DFT results

Task: estimate the rSCAN result for TaNbMn2Ni4 (P4/mmm) (1 + 1 superlattice).
Answer: theoretical band gap 0.00 eV

Q: What does an index that was given by hand give for orthorhombic Ti2HfN4 (Cmcm) (gap: HSE06, wavelength: 193, period: 100, width: 30, height: 150) (remark: with an index that was given by hand)?
A: The wire grid polarizer contrast ratio at 193 nm is 33.9 dB, the 193 nm transmittance as a wire-grid polarizer is 27 %, the 193 nm refractive index (RI) of the film is 2.22 and the extinction coefficient k of the film at 193 nm is 1.46.

Task: estimate the r2SCAN meta-GGA result for rhombohedral AlCr2V2 (R-3m).
Answer: bare plasma frequency ω_pl 2.46 eV, rms band velocity at the Fermi level 1.76 ×10⁵ m/s, electrical resistivity times electron MFP 15.6 ×10⁻¹⁶ Ω m², minimum plasma energy ħω_p 1.97 eV, Drude plasma energy (maximum over directions) 2.67 eV and best-axis ρλ 13.1 ×10⁻¹⁶ Ω m²

Task: estimate the r²SCAN+rVV10 result for amorphous As10Ge6Te76Se8 (remark: a learned potential made the glass).
Answer: ρ 5.46 g/cm3

Task: estimate the r2SCAN meta-GGA result for orthorhombic CuZr2Y (Immm).
Answer: V_zz at the Y nucleus 7.92 ×10²¹ V/m², quadrupole asymmetry parameter for yttrium 0.60, V_zz at the Zr nucleus 7.40 ×10²¹ V/m², quadrupole asymmetry parameter for zirconium 0.30, Zr quadrupolar coupling constant C_Q (absolute value) 31.5 MHz and highest ν_NQR(Zr) 9.29 MHz

Q: What does r²SCAN+rVV10 give for orthorhombic Cd2HgSe2S (Cmc21)?
A: The V/N is 27.4 A^3/atom.

Task: estimate the r2SCAN meta-GGA result for a dilute Zr solute in body-centered cubic W (remark: it replaces W).
Answer: solution energy referenced to the solute's elemental chemical potential 0.20 eV, ΔH_sol at saturation 0.60 eV, relaxation volume ΔV_rel 4.1 Å³ per solute atom and maximum binding energy between the solute and a neighbouring vacancy 0.23 eV

Task: estimate the r²SCAN with HSE06 band edges result for interstitial Li in Bi10O12(SeO4)3 (C2) (in equilibrium with the phases into which the crystal would decompose) (remark: further charges may be stable).
Answer: defect formation energy with E_F halfway between the VBM and CBM 1.06 eV

Experimentally, HgAg4Ge2S7 (Cc) has a density of 5.321 g/cm³ (monoclinic, X-ray density).
Q: What does r2SCAN meta-GGA give for monoclinic HgAg4Ge2S7 (Cc)?
A: The energy above the ground-state hull is 3 meV atom⁻¹, the cohesive energy is 3.18 eV/atom, the mass density is 5.24 g/cm3 and the formation energy E_f calculated with spin–orbit coupling (SOC) is -0.297 eV/atom.

Q: What does HSEsol give for Ce2Ru2Al (Cmce)?
A: The theoretical band gap is 0.00 eV.

Q: What does r2SCAN meta-GGA give for orthorhombic Au5CuSc6 (Cmmm)?
A: The bulk modulus B_0 is 110 GPa.

Task: estimate the r2SCAN meta-GGA result for tetragonal Ni4TiH (P4/m).
Answer: mass density 8.10 g/cm3, energy relative to the most stable decomposition products 57 meV atom⁻¹, cohesive energy 4.53 eV/atom and density of states at the Fermi level 0.11 per eV per atom

Q: What does r2SCAN meta-GGA give for gamma-Ge3N4 (Fd-3m) (-2% uniaxial strain along [001])?
A: The theoretical band gap is 2.50 eV.

Q: What does HSE06 hybrid DFT give for trigonal Au2Pt3 (P-3m1)?
A: The ΔH_f is 0.04 eV/atom.

Q: What does r²SCAN+U give for monoclinic CoLa2GeO6 (P21/c)?
A: The 1D u_rms(La) at 298 K is 0.071 angstrom, the 1D u_rms(Co) at 298 K is 0.065 angstrom, the 1D u_rms(Ge) at 298 K is 0.056 angstrom and the 1D u_rms(O) at 298 K is 0.083 angstrom.

Q: What does r²SCAN+rVV10 give for monoclinic MnTeSe4 (C2/m)?
A: The exfoliation energy is 20.0 meV Å⁻², the E_exf is 82 meV atom⁻¹, the exfoliation energy for a more favorable stacking order is 20.6 meV Å⁻², the work function W of the 2D sheet is 5.28 eV and the net magnetisation M of the isolated layer is 3 μB per formula unit.

Task: estimate the r2SCAN meta-GGA result for orthorhombic ScCeS3 (Cmcm).
Answer: average QTAIM atomic volume of Ce 19.5 Å^3, average QTAIM atomic volume of Sc 10.1 Å^3 and average QTAIM atomic volume of S 26.6 Å^3

Task: estimate the r2SCAN meta-GGA result for monoclinic In3Ti4Zr2 (C2/m).
Answer: theoretical band gap 0.00 eV

Q: What does r2SCAN meta-GGA give for tetragonal ScLaSi (I4/mmm)?
A: The F_vib(50 K) is 29 meV atom⁻¹, the F_vib(100 K) is 26 meV atom⁻¹, the F_vib(200 K) is 6 meV atom⁻¹, the F_vib(298 K) is -25 meV atom⁻¹, the F_vib(600 K) is -161 meV atom⁻¹ and the F_vib(1000 K) is -402 meV atom⁻¹.

Task: estimate the PET-MAD-S 1.6 (machine-learned potential) result for rhombohedral ZnCd4S4Se (R3m) (remark: without LO-TO splitting).
Answer: highest-frequency Γ mode without LO–TO splitting 319 cm-1

Task: estimate the r2SCAN meta-GGA result for Ni2In-type CaF2.
Answer: average QTAIM atomic volume of Ca 11.4 Å^3 and average QTAIM atomic volume of F 12.3 Å^3

Task: estimate the r2SCAN meta-GGA result for tetragonal Cu4Rh2La (I4/mmm).
Answer: bulk modulus B_0 143 GPa

Task: estimate the DFT (PBEsol) result for tetragonal CsBrF (I4/mmm).
Answer: Voigt–Reuss–Hill shear modulus 7.84 GPa, Young's modulus (Voigt–Reuss–Hill average) 20.78 GPa, elastic modulus C11 25.49 GPa, elastic modulus C12 13.47 GPa, elastic modulus C13 13.11 GPa and elastic modulus C33 57.07 GPa

Task: estimate the r²SCAN+U result for triclinic Cu3TeO3Cl3 (P-1).
Answer: energy above the ground-state hull 0.0 meV atom⁻¹, mass density 4.49 g/cm3 and formation energy E_f calculated with spin–orbit coupling (SOC) -0.896 eV/atom

Task: estimate the HSE06+SOC result for electrons in orthorhombic GaCuSeS (I212121).
Answer: Seebeck coefficient S at T = 900 K and doping concentration 1e+18 cm⁻³ -407 μV K⁻¹, Seebeck coefficient S at T = 900 K and doping concentration 1e+19 cm⁻³ -218 μV K⁻¹ and Seebeck coefficient S at T = 900 K and doping concentration 1e+20 cm⁻³ -81 μV K⁻¹

As measured, IrV3 (Pm-3n) has a volume of 13.70 Å³/atom (diffraction).
Task: estimate the revTPSS result for A15 IrV3.
Answer: V/N 13.3 A^3/atom

Task: estimate the r2SCAN meta-GGA result for tetragonal TaCu2SmSr2O8 (P4/mmm).
Answer: total magnetic moment without the 4f contribution 0.00 μB per formula unit

Q: What does HSE06+SOC give for electrons in rhombohedral UY6O12 (R-3) (remark: The electrons are so heavy that they may hop rather than move in bands, which the calculation assumes)?
A: The Seebeck coefficient S at room temperature and doping concentration 1e+18 cm⁻³ is -750 μV K⁻¹, the Seebeck coefficient S at room temperature and doping concentration 1e+19 cm⁻³ is -551 μV K⁻¹, the Seebeck coefficient S at room temperature and doping concentration 1e+20 cm⁻³ is -352 μV K⁻¹ and the Seebeck coefficient S at room temperature and doping concentration 1e+21 cm⁻³ is -144 μV K⁻¹.

Q: What does HSE06 hybrid DFT give for tetragonal AuCuCs2H6 (I4/mmm)?
A: The theoretical band gap is 3.02 eV.

Q: What does r²SCAN+SOC give for electrons in monoclinic Zr2ZnNaF11 (C2/m) (remark: The electrons are so heavy that they may hop rather than move in bands, which the calculation assumes)?
A: The Seebeck coefficient S at T = 900 K and doping concentration 1e+18 cm⁻³ is -803 μV K⁻¹, the Seebeck coefficient S at T = 900 K and doping concentration 1e+19 cm⁻³ is -604 μV K⁻¹, the Seebeck coefficient S at T = 900 K and doping concentration 1e+20 cm⁻³ is -405 μV K⁻¹ and the Seebeck coefficient S at T = 900 K and doping concentration 1e+21 cm⁻³ is -200 μV K⁻¹.

Measurements on HoH3 (P-3c1) find a density of 7.4 g/cm³ (hexagonal) and a bulk modulus of 87 GPa (compression in silicone oil).
Task: estimate the r2SCAN meta-GGA result for hexagonal HoH3.
Answer: modulus of rigidity 61.2 GPa, Young's modulus 149 GPa, Poisson's ratio σ 0.21, mass density 7.53 g/cm3, B 86.1 GPa and Ranganathan–Ostoja-Starzewski anisotropy index 0.52

Task: estimate the r2SCAN meta-GGA result for monoclinic Sr2MgO6H6 (P21/c).
Answer: electron DOS effective mass 0.44 m₀, N_c at room temperature 7.4e+18 cm⁻³, energy difference between the first and second conduction bands 1.92 eV, m_h* 5.1 m₀, hole DOS effective mass 5.5 m₀ and N_v at room temperature 3.2e+20 cm⁻³